First-principles data

r2SCAN+D4 predicts that tetragonal niobium selenide Nb₇Se₂ (I4/mmm, no. 139) has a volume of 18.8 Å³ per atom.
Experiment gives HfSnS3 (Pnma) a volume of 23.42 Å³/atom (diffraction). r2SCAN+rVV10 predicts that HfSnS3 (R-3) has a volume of 24.2 Å³ per atom.